Computed values

crystal; symmetry; case; experiment; functional; remark; result
MnGa3; #136; -; -; DFT-r2SCAN; -; "stiffness matrix element C11 147 GPa; stiffness matrix element C12 39.9 GPa; stiffness matrix element C13 59.4 GPa; stiffness matrix element C33 118 GPa; stiffness matrix element C44 73.9 GPa; stiffness matrix element C66 73.8 GPa"
SmSI (0001) with a SnO2 (100) overlayer; -; -; -; r2SCAN+rVV10; -; "interface separation energy 0.197 J/m²; shortest film–substrate distance 3.09 Å; dipole-induced potential shift at the interface 0.289 eV"
Y6Mg2C; C2/m; -; -; DFT-r2SCAN; -; magnetic moment per atom 0.00 μB/atom
La3MgO; #47; -; -; r2SCAN+rVV10; -; "zz component of the Mg electric-field-gradient tensor in its principal axis system 1.37 ×10²¹ V/m²; Mg-site field-gradient asymmetry parameter 0.57; magnitude of the Mg quadrupole coupling constant 6.59 MHz; Mg NQR frequency ν_NQR (highest line) 1.87 MHz; zz component of the O electric-field-gradient tensor in its principal axis system -2.34 ×10²¹ V/m²; O-site field-gradient asymmetry parameter 0.30"
Ta0.68Hf0.18Y0.14O2.27 glass; -; -; -; r2SCAN+rVV10; "a learned potential made the glass; this method failed its lab check; its conductivities tend to be low"; κ_AF(600 K) 0.843 W/m-K
Ti5In2Sn; I4/mmm; (100) surface, 6.2 Å film; -; DFT-r2SCAN; -; mean density of states in a window of roughly ±0.2 eV centred on E_F 1.432 states/eV per atom
SrCa3Cd2O6; #5; -; -; DFT-PBEsol; -; bulk modulus B_0 117 GPa
Sc2Se3; #2; -; Sc2Se3 (Fddd): band gap = 2.13 eV; DFT-HSE06; -; calculated band-gap energy 1.65 eV
VRu2TiN4; P3m1; -; -; DFT-PBEsol; -; V/N 9.4 Å³ per atom
Li2O; Fm-3m; +2.4% uniaxial strain along [110]; unstrained Li2O (Fm-3m): volume = 8.19 Å³/atom (diffraction); DFT-PBEsol; -; V/N 8.1 Å³ per atom
LaPdMnGe2; #22; -; -; DFT-PBEsol; -; V/N 18.7 Å³ per atom
KSrPuBr6; #163; -; -; r2SCAN+U; -; "depth of the opposite-spin VBM below the overall VBM 1.10 eV; energy of the other spin channel's band edge above the conduction band minimum 1.71 eV"
Zr3Te; #82; dilute Mn impurity; -; DFT-r2SCAN; "it replaces Te; with a chemical potential of -2.31 eV for the replaced atom"; impurity solution energy relative to its pure element 0.05 eV
Al6AsS4; #63; -; -; DFT-PBEsol; -; "ρ_calc 2.954 g/cm³; average nearest-neighbor distance 2.469 Å; lattice parameter along the a axis 3.337 Å; cell parameter along the b axis 11.24 Å; length of lattice vector c 21.88 Å; mean radius of the first coordination shell around the aluminum site 2.596 Å"
C14 TiCr2; #194; -; -; r2SCAN+D4; -; "local spin moment on Ti 0.00 μB; local spin moment on Cr 0.00 μB"
CaTiV(PO4)3; R3c; -; -; r2SCAN+U; the magnetic order is undecided; magnetic moment per atom 0.11 μB/atom